First-principles data

Calculations on MnAu2Sn in Fm-3m (+1.5% uniaxial strain along [111], other dimensions held) with MS2 yield a density of states within about 0.2 eV of the Fermi energy of 0.263 states/eV per atom, a mean Fermi velocity ⟨vF⟩ of 9.170 10⁵ m/s, a spin polarization ratio near the Fermi energy of -33.83 %, a largest on-site spin moment of 4.003 μ_B, an energy relative to the unstrained structure of 1.797 meV atom⁻¹ and a uniaxial stress σ (positive in tension) of 2.163 GPa.

With HSE12, we obtain for ZrMoZn₄ in F-43m a density of states within about 0.2 eV of the Fermi energy of 0.288 states/eV per atom.

Experiment gives SrFeO3 (Pm-3m) an ordered moment of 2.7 μB (cubic perovskite, for Fe, spiral order, near-stoichiometric oxygen). With PBEsol, we obtain for cubic perovskite strontium ferrate(IV) a density of states within about 0.2 eV of the Fermi energy of 0.226 states/eV per atom, a spin polarization ratio near the Fermi energy of -30.24 % and a largest on-site spin moment of 2.780 μ_B.

Calculations on tantalum diselenide (TaSe₂) in R-3m (uniaxial ε_[1-100] = +2.4%, ε⊥ = 0) with LDA yield a density of states within about 0.2 eV of the Fermi energy of 0.600 states/eV per atom and a mean Fermi velocity ⟨vF⟩ of 4.541 10⁵ m/s.

Calculations on V₄InC₂Sb in P-6m2 with r2SCAN yield a density of states within about 0.2 eV of the Fermi energy of 0.689 states/eV per atom.

As measured, NbN (Fm-3m) has a plasma energy of 7.17 eV (film, 295 K, Drude-Lorentz fit to published optical spectra). Calculations on NbN in Cm with r2SCAN yield a density of states within about 0.2 eV of the Fermi energy of 0.315 states/eV per atom, a mean Fermi velocity ⟨vF⟩ of 2.820 10⁵ m/s, a polarization-averaged intraband plasma energy of 2.555 eV and an orientation-averaged ρλ product of 24.34 10⁻¹⁶ Ω m².

Calculations on InNi₃Sn₃ in Cm with HISS yield a density of states within about 0.2 eV of the Fermi energy of 0.332 states/eV per atom.

With SCAN, we obtain for LaLuP₂ in P4/mmm a density of states within about 0.2 eV of the Fermi energy of 0.059 states/eV per atom.

With TM, we obtain for LaIrGeN in P4/nmm a density of states within about 0.2 eV of the Fermi energy of 0.353 states/eV per atom.

With LAK, we obtain for MgNi₅Sn in P4/mmm a density of states within about 0.2 eV of the Fermi energy of 0.982 states/eV per atom.

Calculations on a freestanding sheet of NbSeTe (bilayer, 180° twist, Se on top of Nb) with rev-vdW-DF2 yield a density of states within about 0.2 eV of the Fermi energy of 1.044 states/eV per atom.

With PBEsol, we obtain for InBiS₂ in C2/m a density of states within about 0.2 eV of the Fermi energy of 0.144 states/eV per atom.

Calculations on Cr₆SnP in Pm-3 with AM05 yield a density of states within about 0.2 eV of the Fermi energy of 0.854 states/eV per atom.

Calculations on the (110) surface of MgZr4Zn in P4/mmm (4.4 Å film) with HSE06 yield a density of states within about 0.2 eV of the Fermi energy of 1.057 states/eV per atom.

Calculations on a (110)-oriented surface of Y₃RhPd₂InSn₂ in Amm2 (7.1 Å thick film) with AM05 yield a density of states within about 0.2 eV of the Fermi energy of 0.543 states/eV per atom.

With r²SCAN-L, we obtain for D022 NbPd₃ (biaxially strained by -0.5% in the (110) plane) a density of states within about 0.2 eV of the Fermi energy of 0.504 states/eV per atom, a mean Fermi velocity ⟨vF⟩ of 4.406 10⁵ m/s, an energy relative to the unstrained structure of 0.894 meV atom⁻¹ and an average in-plane normal stress (+ tensile, − compressive) of -1.814 GPa.

Calculations on Nb2Os in P-3m1 with PBEsol yield a density of states within about 0.2 eV of the Fermi energy of 0.443 states/eV per atom.

Calculations on a film, in (110) orientation, of PdCu₄Zn₅ (approx. thickness 8 Å, Mg instead of the outermost Zn) with SG4 (remark: doubtful) yield a density of states within about 0.2 eV of the Fermi energy of 0.388 states/eV per atom.

With r2SCAN, we obtain for a (110)-oriented surface of CoPt₄Ni in P4/mmm (3.8 Å thick film) a density of states within about 0.2 eV of the Fermi energy of 1.079 states/eV per atom, a spin polarization ratio near the Fermi energy of -43.24 % and a largest on-site spin moment of 2.349 μ_B.

Calculations on a (001)-oriented surface of TiGa in I4₁/amd (14.4 Å thick film) with SCAN+rVV10 yield a density of states within about 0.2 eV of the Fermi energy of 0.589 states/eV per atom.

With r²SCAN+rVV10, we obtain for Ti₄PtAg in Cmmm a density of states within about 0.2 eV of the Fermi energy of 0.744 states/eV per atom.

Calculations on MoTiSiGe₃ in C2 with PBEsol yield a density of states within about 0.2 eV of the Fermi energy of 0.499 states/eV per atom, a shear modulus (VRH average) of 97.79 GPa, a Young's modulus (Voigt–Reuss–Hill average) of 242.5 GPa, a polarization-averaged intraband plasma energy of 3.443 eV, an orientation-averaged ρλ product of 16.52 10⁻¹⁶ Ω m² and a Hill-averaged Poisson ratio of 0.240.

Calculations on Ni₄ZnCuAl₂ in Cmmm with vdW-DF-cx yield a density of states within about 0.2 eV of the Fermi energy of 0.354 states/eV per atom.

With PBEsol, we obtain for Ca₂Pt₂Ga in Immm a density of states within about 0.2 eV of the Fermi energy of 0.424 states/eV per atom, a shear modulus (VRH average) of 38.80 GPa, a Young's modulus (Voigt–Reuss–Hill average) of 101.7 GPa, a polarization-averaged intraband plasma energy of 4.471 eV, an orientation-averaged ρλ product of 15.98 10⁻¹⁶ Ω m² and a Hill-averaged Poisson ratio of 0.310.